Calculated properties

compound; symmetry; case; measured; functional; remark; volume [Å³ per atom]
intermetallic Ni6CuZn2; C2/m, #12; -; -; r²SCAN; -; 11.0
Heusler TiCo2Sn; Fm-3m; -; volume 13.96 Å³/atom (diffraction); PBEsol; -; 13.5
Co3Ga2Ge2 (cobalt gallium germanide); C2/m, #12; -; -; PBEsol; doubtful: it relaxed to a cell whose proportions differ from the given one's by over 8%; 12.8
SrLaNi2Sn4; Amm2; -; -; r²SCAN; -; 23.9
RbNaMoF6; P-31c; -; -; r2SCAN+U; -; 18.7
Sc4InGeC2; P-6m2, #187; -; -; r2SCAN+SOC; -; 17.6
tetragonal rutile vanadium dioxide; -; -; volume 9.77 Å³/atom (diffraction); PBEsol; -; 9.6
LiCu2SbS4; I-42m, #121; -; -; r²SCAN; -; 20.1
KMgCuS2; P2/c; -; -; HSE06; -; 24.3
intermetallic YCu2; I4/mmm, #139; -; YCu2 (Imma): volume 18.07 Å³/atom (diffraction); r²SCAN; -; 17.4
cubic CaHfF6; -; -; -; PBEsol; -; 19.1
CsSc2Cl7 (cesium scandium chloride); P2_1/m, #11; -; -; r2SCAN+rVV10; -; 27.6
CuGa4MnSe8 (copper gallium manganese selenide); R3m, #160; +1.5% (0001) biaxial strain; -; HSE06; -; 22.2
Mg3Cd2ZnTe6 (magnesium cadmium zinc telluride); P3m1, #156; -; -; PBEsol; -; 32.7
CsAg2InS3 (cesium silver indium sulfide); P2_1/c, #14; -; -; r2SCAN+rVV10; -; 23.9
RuSe2; P42/mnm; -; RuSe2 (Pa-3): volume 17.41 Å³/atom (diffraction); HSE06; -; 19.8
potassium formate (KHCO2); Cmcm, #63; -; -; r²SCAN; -; 13.7
intermetallic BaCuZn2; Cmcm, #63; -; -; MS1; -; 22.6
silicon carbide (SiC); I-43d, #220; -; SiC (R3m): volume 10.33 Å³/atom (diffraction); r²SCAN; -; 10.2
ordered Sn0.5Si1.5GeC; P-4m2, #115; -; -; PET-MAD-S 1.6 (machine-learned potential); -; 16.2
intermetallic FePd6; C2/m, #12; -; -; r²SCAN; -; 14.6
Au2SnTe3 (gold tin telluride); Imm2, #44; -; -; r2SCAN+rVV10; -; 32.0
CdZn2O3 (cadmium zinc oxide); Cmc2_1, #36; -; -; r2SCAN+rVV10; -; 13.0
EuUO4; R-3m; -; -; r²SCAN; -; 13.3